When triclinic Ga2CdZnCu2S6 [#1] is calculated with r2SCAN+D4, the ΔE_f is -0.80 eV atom⁻¹.

When amorphous Hf0.67Y0.33OxNy (N/(N+O) = 0.28) is calculated with r2SCAN+rVV10 (remark: a learned potential made the glass; this method failed its lab check; its conductivities tend to be low), the diffuson thermal conductivity (Allen-Feldman) at 300 K is 0.799 W m⁻¹ K⁻¹ and the thermal diffusivity (300 K) is 0.338 mm²/s.

When triclinic Al17O21N3 [#1] is calculated with r2SCAN + SOC, the spin-splitting energy ΔE (VB) is 1 meV and the conduction-band spin splitting is 0.00 meV.

When the (Va_Si–Sn_Ge) defect complex in zinc-blende SiGe (chemically ordered alloy) is calculated with HSE06 (remark: Sn_Ge(0) can rearrange into a lower defect), the pairing energy (positive if bound) for Fermi level at the valence band maximum is 0.87 eV, the pairing energy (positive if bound) for Fermi level in the middle of the gap is 0.85 eV, the pairing energy (positive if bound) for Fermi level at the conduction band minimum is 1.00 eV and the pairing energy (positive if bound) for neutral pair from neutral constituents is 0.90 eV.

When trigonal IrAgAsO6 [#163] is calculated with r²SCAN, the density of states at the Fermi level is 0.33 per eV per atom.

We ran r2SCAN+rVV10 on monoclinic In2Na2GeSe6 [#9] and found that its C44 is 7.4 GPa, its C55 is 13.0 GPa, its C66 is 13.0 GPa, its C15 is -1.7 GPa, its C25 is -0.9 GPa and its C35 is -2.5 GPa.

We ran PBEsol + SOC on tetragonal VHfSi [#129] and found that its critical temperature for superconductivity with Coulomb parameter μ* = 0.10 is 0.00 K and its critical temperature for superconductivity with Coulomb parameter μ* = 0.16 is 0.00 K.

When a Va_Ti center in ordered inverse spinel zinc orthotitanate is calculated with r2SCAN with HSE06 band edges (remark: further charges may be stable), the luminescence band width at 300 K for capture of a hole by the defect with charge -4 is 0.44 eV.

We ran r2SCAN+rVV10 on Ge3SnO8 [Pmmm] and found that its average volume per atom is 10.0 Å³/atom.

When monoclinic AgRuP2O8 [#12] is calculated with r²SCAN, the computed bandgap is 0.00 eV.

We ran r²SCAN on the (010) surface of DyGa [Cmcm] and found that its electron work function is 2.98 eV.

When monoclinic AuAgTeS3 [#11] (temp. 300 K) is calculated with r²SCAN, the lattice contribution to the thermal conductivity parallel to a is 1.2 W m⁻¹ K⁻¹, the lattice thermal conductivity along [010] is 2.4 W m⁻¹ K⁻¹ and the LTC along the c-axis is 2.4 W m⁻¹ K⁻¹.

We ran r²SCAN on BaAu2GeSeS3 [P1] and found that its n for E ∥ (θ = 55° from z, φ = −90° from x) is 2.425, its n for E ∥ (θ = 35° from z, φ = 98° from x) is 2.518 and its n for E ∥ (θ = 86° from z, φ = 3° from x) is 2.706.

We ran r²SCAN on triclinic FeEu2N3 [#2] and found that its net magnetic moment μ is 2.67 Bohr magnetons per atom.

We ran AM05 on tetragonal SnAlFe6 [#123] and found that its average DOS within approximately ±0.2 eV of the Fermi level is 0.812 states/eV per atom, its spin polarization near the Fermi level is -36.21 % and its largest local magnetic moment (spin contribution) is 2.614 Bohr magnetons.

When tetragonal Zr21Lu6C26 [#107] is calculated with r²SCAN, the shear elastic modulus is 146 GPa and the E is 352 GPa.

We ran r²SCAN on cubic MgY7 [#225] and found that its colour parameter L* is 80, its CIELAB a* (+ red, − green) is 3, its color parameter b* is 6 and its C* value in CIELAB color space is 7.

When orthorhombic NiZr3O [#63] (+2% biaxial strain parallel to (001)) is calculated with MACE-MPA-0 (machine-learned potential), the wavenumber of the lowest-lying optical phonon at the Brillouin zone centre (negative if imaginary) is 55.78 cm^-1.

We ran r²SCAN on Cr2InSi [P1] and found that its net magnetic moment μ is 0.01 Bohr magnetons per atom.

We ran r²SCAN on rhombohedral Zn5SSe3Te [#160] and found that its wavenumber of the lowest-lying optical phonon at the Brillouin zone centre (negative if imaginary) is 35.19 cm^-1, its direction-averaged lattice contribution to the thermal conductivity at 300 K is 10.35 W m⁻¹ K⁻¹, its basal-plane (⊥ c) lattice thermal conductivity at T = 300 K is 11.53 W m⁻¹ K⁻¹ and its lattice thermal conductivity (κ_xx + κ_yy + κ_zz)/3 at 300 K with one isotope per element is 10.79 W m⁻¹ K⁻¹.

When a Pm-3m RuAl (110)/P4mm PbTiO3 (100) stack is calculated with r2SCAN+rVV10, the closest atomic contact across the interface is 1.93 angstrom and the interface dipole potential step ΔV is 0.71 eV.

We ran r²SCAN on orthorhombic Al6Fe6Zr [#71] and found that its resistivity–mean free path product along the worst axis is 30.4 ×10⁻¹⁶ Ω m² and its spin polarisation of the current is 3 %.

When monoclinic Li2NaBO3 [#14] is calculated with r²SCAN, the average volume per atom is 9.6 Å³/atom. Experimentally, Li2NaBO3 (P21/c) has a volume of 9.78 Å³/atom (diffraction).

We ran HSE06 on monoclinic Y2CeNa3S6 [#12] and found that its computed minimum direct energy gap is 2.91 eV.